DFT results

Formula	Symmetry	System	Functional	Remark	Result	experiment
Hf3SiO8	I-42m	electrons	HSE06 with spin–orbit coupling	-	thermopower S with 1e+18 carriers/cm³ at 300 K -634 μV/K; thermopower S with 1e+19 carriers/cm³ at 300 K -437 μV/K; thermopower S with 1e+20 carriers/cm³ at 300 K -246 μV/K; thermopower S with 1e+21 carriers/cm³ at 300 K -107 μV/K	-
ErNi4Cd	F-43m	-	DFT (r2SCAN)	-	principal EFG component Vzz at the Er site 0.00 ×10²¹ V/m²; principal EFG component Vzz at the Ni site -1.73 ×10²¹ V/m²; Ni quadrupolar asymmetry parameter ηQ 0.00; Ni NQCC (absolute value) 6.79 MHz; max. NQR freq. (Ni) 3.40 MHz; principal EFG component Vzz at the Cd site 0.00 ×10²¹ V/m²	-
NiV2Se4	C2/m	-	hybrid DFT (HSE06)	-	theoretical smallest direct band-gap energy Eg,dir 1.14 eV	-
YMoN3	Ama2	-	DFT (r2SCAN)	without LO-TO splitting	maximum zone-center phonon frequency (no LO-TO splitting) 930 cm-1	-
La3CuSnS7	P63	-	DFT (r2SCAN)	signs depend on the cell's orientation	purely electronic Pockels coefficient r33 -0.27 pm/V; purely electronic Pockels coefficient r13 0.54 pm/V; purely electronic Pockels coefficient r51 0.56 pm/V; purely electronic Pockels coefficient r41 0.00 pm/V	-
CrGeAl2	I4/mmm	-	vdW-DF-cx	-	electronic DOS in a window of about ±0.4 eV centered on the Fermi energy 0.583 states/eV per atom; largest local magnetic moment (spin contribution) 2.007 Bohr magnetons	-
V2CdBr6	C2/m	sheet, 2 layers	r²SCAN+D3(BJ)	not the ground state	cleavage energy Ecl 0.2 J/m2	-
CsGaSe3	P21/c	-	r²SCAN+rVV10	-	11 component of the elastic stiffness tensor in Voigt notation 22.7 GPa; 12 component of the elastic stiffness tensor in Voigt notation 10.4 GPa; 13 component of the elastic stiffness tensor in Voigt notation 9.7 GPa; 22 component of the elastic stiffness tensor in Voigt notation 28.4 GPa; 23 component of the elastic stiffness tensor in Voigt notation 9.4 GPa; 33 component of the elastic stiffness tensor in Voigt notation 28.3 GPa	-
Sc8MnZn2	C2/m	-	DFT (r2SCAN)	-	worst-axis resistivity scaling figure of merit ρ0 × λ 64.1 ×10⁻¹⁶ Ω m²	-
BaPb2HgF8	Pmmm	-	DFT (r2SCAN)	-	avg. Bader charge (Ba) 1.72 e; avg. Bader charge (Pb) 1.62 e; avg. Bader charge (Hg) 1.36 e; avg. Bader charge (F) -0.79 e	-
HfZrO4	Cmmm	interstitial H	hybrid DFT (HSE06)	further charges may be stable	(+/-) thermodynamic transition level above the valence band edge 4.11 eV; (+/-) thermodynamic transition level below the conduction band edge 1.19 eV	-
Co3SiAl2	P4/mmm	-	hybrid DFT (HSE06)	-	net magnetic moment μ 0.3 μB/atom	-
TaSiC2	P3m1	(0001)-plane biaxial strain: +1.6%	DFT (r2SCAN)	-	cell parameter a 3.274 Å; lattice parameter c 27.03 Å; density 7.711 g/cm^3; mean nearest-neighbor separation 1.970 Å; smallest first-neighbour distance of tantalum 2.045 Å; longest Ta–neighbour distance in the first coordination sphere 2.208 Å	-
LaPt3Sn	P2	point defect Ga_Sn, 1/6 substitution	hybrid DFT (HSE06)	doubtful: it includes the strain energy of another functional's geometry	substitutional energy -0.3 eV	-
Tb2Cu(SO4)2(TeO3)2	P-1	600 K	DFT (r2SCAN)	-	frequency below which phonons contribute 50% of κL in 100 nm grains 48 cm-1; frequency below which phonons contribute 90% of κL in 100 nm grains 404 cm-1	-
TiSn2O6	P-31m	-	rigid-ion Morse (force field)	-	volume 11 Å³ per atom	-
TlLaTiO4	P4/nmm	-	r²SCAN+rVV10	-	principal EFG component Vzz at the Ti site 2.55 ×10²¹ V/m²; Ti quadrupolar asymmetry parameter ηQ 0.00; Ti NQCC (absolute value) 15.2 MHz; max. NQR freq. (Ti) 3.26 MHz	-
CrMn3Co4	I4/mmm	-	DFT (r2SCAN)	-	11 component of the elastic stiffness tensor in Voigt notation 325 GPa; 12 component of the elastic stiffness tensor in Voigt notation 42.4 GPa; 13 component of the elastic stiffness tensor in Voigt notation 117 GPa; 33 component of the elastic stiffness tensor in Voigt notation 239 GPa; 44 component of the elastic stiffness tensor in Voigt notation 146 GPa; 66 component of the elastic stiffness tensor in Voigt notation 66.1 GPa	-
LuAgPb	P-62m	(0001) surface, ending in Lu3Pb over Ag3Pb2	DFT (r2SCAN)	-	WF 3.9 eV	-
alpha-PbO2-type manganese(II) fluoride	-	-	r²SCAN+U	-	critical temperature for antiferromagnetic order 60 K; mean-field critical temperature 78 K; Weiss temperature -68 K; energy width of the spin-wave spectrum 8.6 meV; largest spin-wave velocity 2.8 km/s; min. magnon speed 2.4 km/s	MnF2 (P42/mnm): Néel temperature = 67.4 K; MnF2 (phase not stated): Curie-Weiss temperature = -82 K (body-centred tetragonal magnetic ion lattice)
C4H14Br4N2Pb	P-1	(001) slab, 2 Br termination above 2 Pb, 2 Br, 2 H, 2 H and N, from the bulk band edges	r²SCAN+rVV10	-	surface IP 6.2 eV	-
Co(0001) on Si3N4(0001) (β-silicon nitride structure)	-	-	r²SCAN+rVV10	-	interface distance d_int 1.69 Å	-
Sn3SiO5	Pbcm	-	r²SCAN+rVV10	-	density 5.65 g/cm^3; decomposition energy (negative if stable) 52 meV atom⁻¹; crystal binding energy relative to isolated atoms 5.22 eV atom⁻¹	-
CuNiCr2O8	C2/m	(112) surface, ending in O over 2 O	r²SCAN+U	-	specific surface energy 0.5 J/m2	-
CuAu5Al4	Immm	-	DFT (r2SCAN)	-	n(Cu 3d) per atom summed over filled states 9.8; DOS-weighted average of E − EF over occupied Cu 3d states -3.40 eV; n(Au 5d) per atom summed over filled states 9.6; DOS-weighted average of E − EF over occupied Au 5d states -5.49 eV; n(Al 3p) per atom summed over filled states 2.4; DOS-weighted average of E − EF over occupied Al 3p states -4.20 eV	-
Pt (100)/Pd3Te2 (010) junction	-	-	r²SCAN+rVV10	-	work per unit area to separate the interface into two free surfaces 3.06 J/m2; shortest interatomic distance across the interface 2.56 Å; contact potential difference Φ(Pt) − Φ(Pd3Te2) 1.06 eV	-
Ta4AlC3 MAX phase	-	-	vdW-DF-cx	-	volume 13 Å³ per atom	volume = 12.64 Å³/atom (293 K, diffraction)
cubic ZnS (110)/NaYS2 (10-14) interface	-	-	r²SCAN+rVV10 with HSE06 band edges	-	valence band step from NaYS2 to ZnS 0.54 eV; conduction band step from NaYS2 to ZnS 0.76 eV	-
Ni2Pd3Cu	P4/mmm	-	DFT (r2SCAN)	-	Im ε_inter at ħω = 0.5 eV 83; Im ε_inter at ħω = 0.75 eV 42; Im ε_inter at ħω = 1 eV 37; Im ε_inter at ħω = 1.25 eV 32; Im ε_inter at ħω = 1.5 eV 28; Im ε_inter at ħω = 2 eV 18	-
Mn3O5F	C2/m	-	r²SCAN+U	-	volume 10 Å³ per atom	-
V3Mo4	R-3	-	DFT (r2SCAN)	-	DOS at EF 0.56 per eV per atom	-
zirconium pentatelluride	Cm	-	r²SCAN and r²SCAN+rVV10	signs depend on the cell's orientation	33 component of the linear electro-optic tensor r 1.48 pm/V; 13 component of the linear electro-optic tensor r 0.96 pm/V; 23 component of the linear electro-optic tensor r 0.95 pm/V; 31 component of the linear electro-optic tensor r 0.07 pm/V	-